Computed values

At the r2SCAN level, CsRu(PO4)2 (C2/m) shows a lead of parallel spins over the best other order of -69 meV per magnetic atom.

According to PBE, Pt/Os(0001), 150 °C has a d-band centre of -2.79 eV, a lowest exchange energy with the second layer of 0.94 eV, a CO adsorption energy of -1.43 eV, a M-CO stretch of atop CO of 477 cm⁻¹ and a C-O stretch of atop CO of 2071 cm⁻¹.

According to r2SCAN+rVV10, Ni2Mn3V3O12 (R3) has a volume of 9.7 Å³ per atom.

According to optB86b-vdW, YOBr (P4/nmm) has a net magnetic moment of 0.00 μB per atom.

At the PET-OMat-S+D3(BJ) (machine-learned potential) level, a 2D slab of BiSbI6 (R3) (2 layers thick) shows a cleavage energy of 0.21 J/m².

At the HSE06 level, β-AgBiSe2 shows a calculated least direct gap of 1.37 eV.

According to r2SCAN+D4, HfTe4Cl6 (P-1) has a calculated least direct gap of 1.19 eV.

At the r2SCAN+rVV10 level, KBePO4 (Pna2_1) shows a density of 2.76 g/cm³, an energy above competing phases of -89 meV/atom and a cohesive energy of 5.56 eV/atom.

In the lab, Ga2Se3 (Cc) shows a volume of 24.56 Å³/atom (diffraction). According to HSE06, orthorhombic Ga2Se3 has a volume of 25.6 Å³ per atom.

According to r2SCAN, Ta2Os (I4/mmm) has a formation energy of -0.35 eV per atom.

At the at 1064 nm, r2SCAN carried to HSE06's gap by Miller's rule level, KNaAgPS4 (I-4) (wavelength: 1064) shows a phase-matched effective d at 1064 nm in the best direction of 0.00 pm/V, a phase-matched d²/n³ at 1064 nm of 0.00 pm²/V², a powder's d at 1064 nm of 8.13 pm/V and a largest d for like polarisations at 1064 nm of 11.11 pm/V.

At the PBEsol level, ordered Hf0.5Ti0.5N (P-6m2) shows a lowest optical phonon at the zone centre (negative if imaginary) of 190.0 cm⁻¹, a resistivity from phonons at 300 K (in the basal plane) of 26.83 μΩ cm, a resistivity from phonons at 300 K (along c) of 10.89 μΩ cm, an electron-phonon coupling constant λ of 0.336 and an electrons' mean free path at 300 K of 9.215 nm.

At the r2SCAN level, Mg2Ta7H11 (Cm) shows a formation energy of -0.20 eV per atom.

At the r2SCAN, of the electrons alone, at long wavelengths level, Cs2BrClF2 (Cmmm) shows a refractive index of 1.641 and a birefringence of 0.403.

In the lab, AgNbO3 (Pbcm) shows a volume of 12.15 Å³/atom (292 K, diffraction). At the r2SCAN level, AgNbO3 (R3c) shows a volume of 12.3 Å³ per atom.

In the lab, PtTe2 (P-3m1) shows a density of 9.8 g/cm³ (CdI2 type, single crystal, slightly Pt-deficient, trace S, hydrostatic weighing). At the r2SCAN+rVV10 level, 1T-PtTe2 shows a density of 9.97 g/cm³, an energy above competing phases of -81 meV/atom, a cohesive energy of 4.14 eV/atom and a states at Fermi level of 0.40 per eV per atom.

According to r2SCAN, Ni2B (I4/mcm) has a width of the hyperbolic range of photon energy of 0.00 eV, a chroma C* of 5, a lightness L* of 78, a redness a* of 1, a yellowness b* of -4 and a least plasma energy over polarisations of 4.70 eV.

At the AM05 level, HfSnS4 (I-4) shows a volume of 29.5 Å³ per atom.

At the r2SCAN level, NaLiF2 (R-3m) shows a volume of 10.0 Å³ per atom.

According to PBEsol, γ-TiAl (P4/mmm) has an elastic Debye temperature of 559.1 K.

According to a learned potential, on a structure that the potential relaxed and DFT didn't, SrY2TiO6 (P2_1) has a volume by a learned potential, on a structure that it relaxed and DFT didn't of 14.42 Å³ per atom, a formation energy by a learned potential, on a structure that it relaxed and DFT didn't of -3.637 eV per atom and an energy above rivals by a learned potential, on a structure that it relaxed and DFT didn't of 94 meV per atom.

According to r2SCAN, RbAlSi (P4/nmm) has a resistivity at 300 K of 82.3 μΩ cm.

According to r2SCAN, CaU3O10 (P1) has a shear modulus of 37 GPa and a Young's modulus of 91 GPa.

According to r2SCAN, PtBeSi3 (R3m) has a density of 5.95 g/cm³, an energy above competing phases of 192 meV/atom, a cohesive energy of 4.85 eV/atom and a states at Fermi level of 0.27 per eV per atom.